Compound & Symmetry & Case & Method & Remark & Result & measured \\
\hline
tetragonal La$_2$Pd$_2$Te & P4/mbm & - & r2SCAN+rVV10 & - & electrons per atom (filled shells, Te 5s) 1.7; band centre from the Fermi level (filled shells, Te 5s) -12.03 eV; electrons per atom (filled shells, Te 5p) 4.3; band centre from the Fermi level (filled shells, Te 5p) -3.80 eV & - \\
C16H24CoN6O12 & P-1 & - & r2SCAN+rVV10 & - & energy above hull 147 meV/atom; cohesive energy 4.74 eV/atom; density 1.76 g/cm³ & - \\
tetragonal Ca$_3$Ti$_2$O$_7$(0 0 1) surface & I4/mmm & O termination above Ca & r2SCAN meta-GGA & - & outer atoms move out from slab middle (O) -0.01 Å & - \\
cristobalite-type PON & I2$_1$2$_1$2$_1$ & - & r2SCAN meta-GGA & - & refractive indices for light polarised (along a) 1.678; refractive indices for light polarised (along b) 1.816; refractive indices for light polarised (along c) 1.733 & - \\
Fddd Ag2SO4(011) on Fd-3m ZnGa2O4(110) & - & - & r2SCAN+rVV10 with HSE06 band edges & - & valence offset (film less substrate) 1.19 eV; conduction offset (film less substrate) -0.07 eV & - \\
tetragonal FeAl$_2$B$_2$ & P4/mbm & - & r2SCAN meta-GGA & - & field gradient Vzz (B) 1.13 ×10²¹ V/m²; field gradient's asymmetry (B) 0.73; quadrupole coupling size (B) 1.11 MHz; highest NQR line (B) 0.601 MHz & - \\
trigonal La$_2$Ni$_4$AlSi & P$\bar{3}$m1 & - & r2SCAN meta-GGA & - & volume 18 Å³ per atom & - \\
tetragonal In$_2$Ga$_3$AlP$_6$ & P$\bar{4}$m2 & fixed In$_2$Ga$_3$AlAs$_6$ cell & HSE06 hybrid DFT & - & calculated band gap 1.4 eV & - \\
amorphous SiO$_2$/HfO$_2$ stack with an oxide layer whose cations are 75% vanadium and 25% dysprosium & - & - & r2SCAN meta-GGA & a learned potential made the glass & threshold shift -0.246 V; added thickness 3.38 Å; energy per cation from its crystalline oxide -0.294 eV & - \\
monoclinic La$_{16}$As$_2$O$_{16}$Te$_3$Se$_2$ & C2/m & - & r2SCAN+rVV10 & - & density 6.17 g/cm³; energy above competing phases 34 meV/atom; cohesive energy 6.67 eV/atom & - \\
AgCd2GaS4 & I-42m & - & r2SCAN meta-GGA & - & volume 23 Å³ per atom & AgCd2GaS4 (Pmn21): volume = 23.30 Å³/atom (293 K, diffraction) \\
Pt2SbS6 & C2/m & - & r2SCAN+rVV10 & - & mean Bader basin volume (Pt) 15.7 Å³; mean Bader basin volume (Sb) 17.2 Å³; mean Bader basin volume (S) 23.0 Å³ & - \\
Sc4AuAlC2 & P-6m2 & - & r2SCAN meta-GGA & metallic, and in good metals electrons carry most of the heat & bulk over shear modulus 1.96; longitudinal sound speed 5.70 km/s; transverse sound speed 3.14 km/s; mean sound speed 3.50 km/s; Debye temperature 404 K; minimum lattice thermal conductivity 1.0 W/(m K) & - \\
full-Heusler Co$_2$FeSi & - & substitutional Li impurity at the Si site, substitution level 1/8 & r2SCAN meta-GGA & - & lattice constant a 5.584 Å; mean distance from the doped site to its 8 nearest neighbours 2.453 Å; change in volume per atom -0.811 % & - \\
tetragonal SrCu$_2$Au$_4$ & I4/mmm & - & r2SCAN meta-GGA & - & states at the Fermi level per eV per atom of its element (Sr 4d) 0.35; states at the Fermi level per eV per atom of its element (Cu 3d) 0.19; states at the Fermi level per eV per atom of its element (Au 5d) 0.070 & - \\
cubic Ni$_2$TaGa & Fm$\bar{3}$m & - & r2SCAN meta-GGA & - & vibrational free energy (50 K) 27 meV/atom; vibrational free energy (100 K) 22 meV/atom; vibrational free energy (200 K) 1 meV/atom; vibrational free energy (298 K) -31 meV/atom; vibrational free energy (600 K) -174 meV/atom; vibrational free energy (1000 K) -423 meV/atom & - \\
nickel diantimonide (110) (Pnnm)/zinc selenide (110) (F$\bar{4}$3m) & - & - & r2SCAN+rVV10 & - & shortest distance across 2.39 Å; interface dipole 0.06 eV & - \\
tetragonal La$_2$MnPd$_3$P$_4$ & P$\bar{4}$m2 & - & r2SCAN meta-GGA & not the ground state & lowest optical phonon at the zone centre (negative if imaginary) 59.29 cm⁻¹ & - \\
Ba2LaInSe4 & P2/m & - & r2SCAN+rVV10 & - & electron effective mass 0.51 electron masses & - \\
Pt3Pd & P63/mmc & (10-10) surface, 9.4 Å film & HSE06 hybrid DFT & - & work function 5.4 eV & - \\
amorphous Al76B15Si9 oxide & - & - & r2SCAN+rVV10 & a learned potential made the glass & density 2.894 g/cm³; Young's modulus 123.399 GPa; mean coordination of the cations 4.278; mean bond length 1.747 Å; formation energy -3.074 eV/atom & - \\
tetragonal KBa$_2$BiI$_2$ & P4/mmm & - & r2SCAN+rVV10 & - & bulk modulus 22 GPa & - \\
L12 TiAl$_3$ & - & substitutional Sn impurity at the Ti site, substitution level 1/8 & DFT (PBEsol) & - & substitution energy 3.0 eV & - \\
cubic Y$_3$Sb$_5$O$_{12}$ & I$\bar{4}$3m & Sb-121 Mossbauer data & r2SCAN meta-GGA & - & mean isomer shift against InSb -2.81 mm/s & - \\